Laboratory data

## TiO2 (rutile, P42/mnm, 6 atoms per cell, powder XRD)
Experimental results
unit cell volume: 62.13 Å³

## GaP (F-43m, Z = 4)
Experimental results
unit cell volume: 162.8 Å³

## YbH2 (Fm-3m, 12 atoms per cell, diffraction)
Experimental results
unit cell volume: 145 Å³

## WB (Bg, I41/amd, 16 atoms per cell)
Experimental results
unit cell volume: 164.8 Å³

## TbNiSb (F-43m, 12 atoms per cell, powder)
Experimental results
unit cell volume: 250.5 Å³

## MnV (Pm-3m, Z = 1, powder, X-ray Debye-Scherrer)
Experimental results
unit cell volume: 24.49 Å³

## Cu3As (I-43d, Z = 16, diffraction)
Experimental results
unit cell volume: 890 Å³

## Fe2N (Pbcn, 12 atoms per cell)
Experimental results
unit cell volume: 119.1 Å³

## Ca2BeSi2O7 (P-421m, Z = 2, diffraction)
Experimental results
unit cell volume: 276.1 Å³

## Hf2Pd (I4/mmm, Z = 2, diffraction)
Experimental results
unit cell volume: 116.9 Å³

## KNaZrSi3H4O11 (Pna21, 84 atoms per cell, diffraction)
Experimental results
unit cell volume: 1032 Å³

## SnH6C2S (P41212, Z = 12, 298 K, diffraction)
Experimental results
unit cell volume: 1644 Å³

## Ni (fcc, Fm-3m, 4 atoms per cell)
Experimental results
unit cell volume: 43.76 Å³

## AlH3 (α, R-3c, hexagonal axes, 24 atoms per cell)
Experimental results
unit cell volume: 202.3 Å³

## Mn3AlC (cubic, fcc metal sublattice with interstitial C, Pm-3m, Z = 1)
Experimental results
unit cell volume: 57.96 Å³

## W6CCl18 (P-62c, Z = 2, diffraction)
Experimental results
unit cell volume: 1207 Å³

## PH3O4 (P212121, Z = 8, 295 K, diffraction)
Experimental results
unit cell volume: 585.8 Å³

## Y2O2Bi (ThCr2Si2 type, I4/mmm, 10 atoms per cell, polycrystal, reduced with Y, 75 mol% purity, powder XRD Rietveld)
Experimental results
unit cell volume: 197.8 Å³

## SiC (α, P63mc, Z = 6)
Experimental results
unit cell volume: 124.2 Å³

## Co2ScAl (L2_1, Fm-3m, Z = 4)
Experimental results
unit cell volume: 211.7 Å³

## Ga2Fe2Bi2O9 (Pbam, 30 atoms per cell, diffraction)
Experimental results
unit cell volume: 401.7 Å³

## CeCoSiH (P4/nmm, Z = 2)
Experimental results
unit cell volume: 123 Å³

## Sr2Ta2O7 (Cmcm, 44 atoms per cell)
Experimental results
unit cell volume: 609.7 Å³

## LaHg3 (Ni3Sn type, hexagonal, P63/mmc, 8 atoms per cell)
Experimental results
unit cell volume: 200 Å³

## URe2 (Cmcm, Z = 8, diffraction)
Experimental results
unit cell volume: 434.9 Å³

## K2LiBO3 (C2, Z = 4, diffraction)
Experimental results
unit cell volume: 382.4 Å³

## Al3Pb5F19 (I4cm, Z = 4, 160 K, diffraction)
Experimental results
unit cell volume: 1445 Å³

## LaN (Fm-3m, Z = 4, diffraction)
Experimental results
unit cell volume: 146.4 Å³

## Al4SiC4 (hexagonal, Al/Si disordered on 2a sites, P63mc, Z = 2, 300 K, neutron powder diffraction)
Experimental results
unit cell volume: 201.6 Å³

## RuZr (CsCl type, Pm-3m, 2 atoms per cell)
Experimental results
unit cell volume: 34.33 Å³

## SbBrF8 (Pcca, 40 atoms per cell, diffraction)
Experimental results
unit cell volume: 643.8 Å³

## C2SNOF (Pnma, Z = 4, 293 K, diffraction)
Experimental results
unit cell volume: 392.2 Å³